{"formula": "Ba1 In5 Rh2", "sg": "Immm, no. 71", "xc": "PET-OMAD-S (machine-learned potential)", "remark": "without LO-TO splitting", "maximum zone-center phonon frequency (no LO-TO splitting) [cm^-1]": 237}
{"formula": "Cu4Ti3O8", "sg": "R-3m", "xc": "r²SCAN+U", "remark": "without LO-TO splitting", "maximum zone-center phonon frequency (no LO-TO splitting) [cm^-1]": 745}
{"formula": "orthorhombic perovskite SrZrO3", "sg": "Pnma, no. 62", "case": "shear strain of +4.5% between the [010] and [100] directions", "xc": "PBEsol", "remark": "without LO-TO splitting", "maximum zone-center phonon frequency (no LO-TO splitting) [cm^-1]": 777}
{"formula": "Cr1 F6 Ti1", "sg": "P-1, no. 2", "xc": "r²SCAN+U", "remark": "without LO-TO splitting", "maximum zone-center phonon frequency (no LO-TO splitting) [cm^-1]": 605}
{"formula": "Eu1 Mg2 Sb2", "sg": "P-3m1, no. 164", "xc": "r²SCAN+rVV10", "remark": "without LO-TO splitting", "maximum zone-center phonon frequency (no LO-TO splitting) [cm^-1]": 241}
{"formula": "Al2 Mn5", "sg": "C2/m, no. 12", "case": "at 6 GPa", "xc": "r2SCAN", "remark": "without LO-TO splitting", "maximum zone-center phonon frequency (no LO-TO splitting) [cm^-1]": 440}
{"formula": "C14H12N2O4", "sg": "P-1", "xc": "PET-OMAD-S+D3(BJ) (machine-learned potential)", "remark": "without LO-TO splitting", "maximum zone-center phonon frequency (no LO-TO splitting) [cm^-1]": 3112}
{"formula": "Ge1 Ni1 O3", "sg": "R3c, no. 161", "xc": "r2SCAN", "remark": "not the ground state; without LO-TO splitting", "maximum zone-center phonon frequency (no LO-TO splitting) [cm^-1]": 731}
{"formula": "rock salt NaBr", "sg": "Fm-3m, no. 225", "xc": "r²SCAN+rVV10", "remark": "without LO-TO splitting", "maximum zone-center phonon frequency (no LO-TO splitting) [cm^-1]": 149, "measured": "NaBr (Fm-3m): highest zone-centre phonon 135 cm⁻¹ (film, far-infrared transmission)"}
{"formula": "ordered AlAs0.4Sb0.6", "sg": "R3m, no. 160", "xc": "PBEsol", "remark": "without LO-TO splitting", "maximum zone-center phonon frequency (no LO-TO splitting) [cm^-1]": 360}
{"formula": "Br4 Cs2 In1 Tl1", "sg": "P2/m, no. 10", "xc": "HSE06", "remark": "without LO-TO splitting", "maximum zone-center phonon frequency (no LO-TO splitting) [cm^-1]": 86}
{"formula": "Fe4Ir", "sg": "I4/m", "case": "+3% uniaxial strain along [110]", "xc": "r2SCAN", "remark": "without LO-TO splitting", "maximum zone-center phonon frequency (no LO-TO splitting) [cm^-1]": 300}
{"formula": "Al2 Ca1 Zn1", "sg": "R-3m, no. 166", "xc": "PBEsol", "remark": "without LO-TO splitting", "maximum zone-center phonon frequency (no LO-TO splitting) [cm^-1]": 281}
{"formula": "S2 Ti1", "case": "free-standing 2D crystal", "xc": "LDA", "remark": "without LO-TO splitting", "maximum zone-center phonon frequency (no LO-TO splitting) [cm^-1]": 390}
{"formula": "Cu1 Ga1 Ni2", "sg": "P4/mmm, no. 123", "case": "shear strain of +6.75% between the [110] and [001] directions", "xc": "HSE06", "remark": "without LO-TO splitting", "maximum zone-center phonon frequency (no LO-TO splitting) [cm^-1]": 292}
{"formula": "half-Heusler MnPtSb", "xc": "r2SCAN", "remark": "without LO-TO splitting", "maximum zone-center phonon frequency (no LO-TO splitting) [cm^-1]": 176}